Calculated properties

## CsIO3 in R3m
DFT-HSE06 results
formation energy per atom: -0.87 eV atom⁻¹
measured: CsIO3 (phase not stated): formation enthalpy = -526.3 kJ/mol (298 K)

## rutile germanium dioxide in P4<sub>2</sub>/mnm, tetragonal
DFT-HSE06 results
calculated E<sub>g</sub>: 3.56 eV
measured: band gap = 4.6 eV (rutile)

## Tl<sub>2</sub>Cu<sub>2</sub>SiS<sub>4</sub> in Ibam, orthorhombic
r2SCAN+rVV10 results
formation energy per atom: -0.55 eV atom⁻¹

## Li5V3O8 in P2/m
r2SCAN+U results
formation energy per atom: -2.46 eV atom⁻¹

## IrPtSi in Pnma, orthorhombic, (301)-oriented surface
DFT-r2SCAN results
surface energy γ: 2.20 J/m^2

## Rb<sub>3</sub>AgPdO<sub>4</sub> in Cmcm, orthorhombic
DFT-r2SCAN results
E<sub>hull</sub> (compound itself excluded from the hull): 6 meV atom⁻¹
E<sub>coh</sub>: 3.31 eV atom⁻¹

## CrB-type NbB in Cmcm, +0.5% uniaxial strain along [010]
SevenNet-0 (machine-learned potential) results
average volume per atom: 11.6 Å3/atom
measured: unstrained NbB (Cmcm): volume = 11.39 Å³/atom (diffraction)

## GaAlN2 in R-3m, on the lattice of InAlN2
DFT-PBEsol results
mean nearest-neighbour (NN) spacing: 2.169 Å
Ga-site bond length averaged over the 6 nearest neighbours: 2.218 Å

## Sr<sub>3</sub>Mn<sub>2</sub>O<sub>8</sub> in R-3m, rhombohedral
PET-OMat-S (machine-learned potential) results
frequency of the lowest Γ-point optical mode (negative values denote imaginary frequencies): -69.74 1/cm

## Mg<sub>2</sub>Ag in Imma, orthorhombic
DFT-r2SCAN results
average volume per atom: 19.4 Å3/atom

## rock-salt scandium antimonide
DFT-PBEsol results
average volume per atom: 24.4 Å3/atom
measured: volume = 24.87 Å³/atom (diffraction)

## CsPt<sub>2</sub>Se<sub>3</sub> in R-3m, rhombohedral
DFT-PBE results
density: 7.00 g/cm³
E<sub>hull</sub> (compound itself excluded from the hull): -35 meV atom⁻¹
E<sub>coh</sub>: 3.95 eV atom⁻¹

## LiFe<sub>2</sub>(PO<sub>4</sub>)<sub>2</sub> in Cm, monoclinic
r2SCAN+U results
calculated energy gap E<sub>g</sub> of the framework with all Li atoms removed: 2.32 eV

## zincite (zinc oxide), (0001) biaxial strain, ε<sub>∥</sub> = +2.25%, ε<sub>⊥</sub> = 0
PBE0@PBE results
calculated E<sub>g</sub>: 3.24 eV
measured: unstrained ZnO (P63mc): band gap = 3.2 eV (bulk)

## Ta2WMo3P2 in C2
DFT-PBEsol results
average volume per atom: 14.8 Å3/atom

## lithium metaborate (LiBO<sub>2</sub>) in P-4m2, tetragonal
DFT-r2SCAN results
density: 2.94 g/cm³
E<sub>coh</sub>: 5.76 eV atom⁻¹
measured: LiBO2 (P21/c): density = 2.18 g/cm³

## TiGa<sub>2</sub> in I4/mmm, tetragonal, same cell size and shape as TiAl<sub>2</sub>
r2SCAN+SOC results
density of states N(E) averaged over approximately E<sub>F</sub> ± 0.2 eV: 0.431 states/eV per atom
mean Fermi velocity ⟨v<sub>F</sub>⟩: 5.014 10⁵ m/s

## B<sub>2</sub>PN in P-4m2, tetragonal
PET-OMat-S (machine-learned potential) results
average volume per atom: 8.8 Å3/atom

## CsBa<sub>2</sub>SnS<sub>4</sub>Cl in I4/mcm, tetragonal
r2SCAN+rVV10 results
frequency of the highest optical mode at q = 0 neglecting LO–TO splitting: 384 1/cm
Raman shift of the strongest line from 120 to 400 cm⁻¹: 374 1/cm
absolute Raman efficiency of the dominant line in the 120–400 cm⁻¹ window: 728.7 10⁻⁹ per cm and steradian
total Raman scattering efficiency in the 120–400 cm⁻¹ range (excluding LO modes): 1238.3 10⁻⁹ per cm and steradian
area of the dominant Raman band in the 120–400 cm⁻¹ window normalised to the whole-spectrum area: 51 %

## Bi<sub>2</sub>NiTiO<sub>6</sub> in Pc, monoclinic
r2SCAN+U results
density: 8.22 g/cm³
E<sub>hull</sub> (compound itself excluded from the hull): 24 meV atom⁻¹

## RhAgCu<sub>2</sub> in P3m1, trigonal
DFT-PBEsol results
formation energy per atom: 0.14 eV atom⁻¹

## tungsten pentachloride (WCl<sub>5</sub>) in C2/c, monoclinic
a test of r2SCAN+U+rVV10's magnetic order (no splitting calculated) results
mean AM spin splitting at the HSE06 level: 0.000 eV

## BiSbS<sub>3</sub> in P2<sub>1</sub>/m, monoclinic
an optimally tuned hybrid (PBE-based, with a spin-orbit correction) results
offset of the lowest direct gap above the band gap, calculated with the optimally tuned hybrid: 0.05 eV

## Tl<sub>2</sub>Mg<sub>3</sub>Te<sub>4</sub> in Pm, monoclinic
r2SCAN+rVV10 results
density: 5.35 g/cm³
E<sub>coh</sub>: 2.97 eV atom⁻¹